amorphous 34.2Ta$_{2}$O$_{5}$–34.9SiO$_{2}$–30.9TiO$_{2}$ (mol%) | r2SCAN+rVV10 (remark: a learned potential made the glass; this method failed its lab check; its conductivities tend to be low) | κ$_{AF}$ at 600 K: 0.850 W/(m K)
orthorhombic perovskite SrHfO$_{3}$ (Pnma, no. 62), at 300 K | r²SCAN | median heat-carrier MFP: 15 nm | median v$_{g}$ (heat carriers): 2.7 km s⁻¹ | τ$_{median}$ of heat-conducting phonons: 6.0 ps
Ti2TaMo (P4/mmm) | RPA@r2SCAN | formation energy per atom: 0.07 eV per atom
Ni$_{3}$Pt$_{2}$Al$_{4}$ (C2/m, no. 12) | r²SCAN | L*: 76 | CIELAB a* (+ red, − green): 3 | b* (CIELAB color): 7 | CIE 1976 a,b chroma: 7
Ti$_{4}$Ta$_{3}$Nb$_{4}$ (C2/m, no. 12) | r²SCAN | worst-axis ρ$_{0λ}$: 13.9 ×10⁻¹⁶ Ω m²
HfW$_{2}$(111)/CsICl$_{2}$(01-12) | r2SCAN+rVV10 (remark: this method failed a lab check: work of separation) | work of separation: 2.62 J m⁻²
Zn$_{2}$TcBr$_{8}$ (C2/m, no. 12) | r2SCAN+rVV10 | effective electron mass at 4° to the a direction: 13 m_0 | effective electron mass in the b direction: 30 m_0
AgMgInS$_{3}$ (Cm, no. 8) | HSE06 with spin-orbit coupling where it matters, averaged at 300 K, over all directions | average effective mass of holes with the HSE06 hybrid functional: 0.99 m_0
ZnBeO2 (Pna21) | a hybrid's calculation of manganese's light (HSE06 ΔSCF on r2SCAN+U's structure, scaled to measurement) | Mn²⁺ emission energy: 2.236 eV
Tl$_{3}$Al$_{13}$S$_{21}$ (Cm, no. 8) | r²SCAN | m* of holes at 2° from the c-axis: 5.2 m_0 | hole effective mass along the b axis: 7.4 m_0
TlCaZnBr$_{5}$ (C2/c, no. 15) | r2SCAN+rVV10 | volume per atom: 32.8 Å^3/atom
LiAg3 (I4/mmm) | r²SCAN | λ$_{ep}$⟨(ħω)²⟩ with the r²SCAN functional: 82 meV² | Allen-Dynes logarithmic average frequency ω$_{ln}$ calculated with the r2SCAN functional: 13.4 meV
Hg$_{2}$(AsO$_{4}$)F (C2/c, no. 15), point defect V$_{\mathrm{Hg}}$, site 8f at 0.15 0.39 0.84 | r2SCAN with HSE06 band edges | unpaired-electron count n$_{unp}$ at a net charge of +1: 1 | unpaired-electron count n$_{unp}$ at a net charge of 0: 0.00 | unpaired-electron count n$_{unp}$ at a net charge of -1: 1 | unpaired-electron count n$_{unp}$ at a net charge of -2: 0.00
Th$_{2}$Au$_{3}$Al$_{4}$Si$_{2}$ (Cmmm, no. 65), (021)-oriented surface | r²SCAN | E$_{vac}$ − E$_{F}$: 3.57 eV
Sr$_{4}$AlRuO$_{8}$ (Cmmm, no. 65) | r²SCAN | Pugh ratio (K/G): 1.71 | longitudinal sound velocity v$_{L}$: 6.62 km s⁻¹ | transverse speed of sound: 3.79 km s⁻¹ | mean sound speed: 4.21 km s⁻¹ | Debye characteristic temperature: 531 K | minimum lattice thermal conductivity: 1.4 W/(m K)
film of GeSe(100) on ScPdSb(110) | r2SCAN+rVV10 with HSE06 band edges | valence-band edge of GeSe above that of ScPdSb: -1.04 eV | conduction-band edge of GeSe above that of ScPdSb: -0.11 eV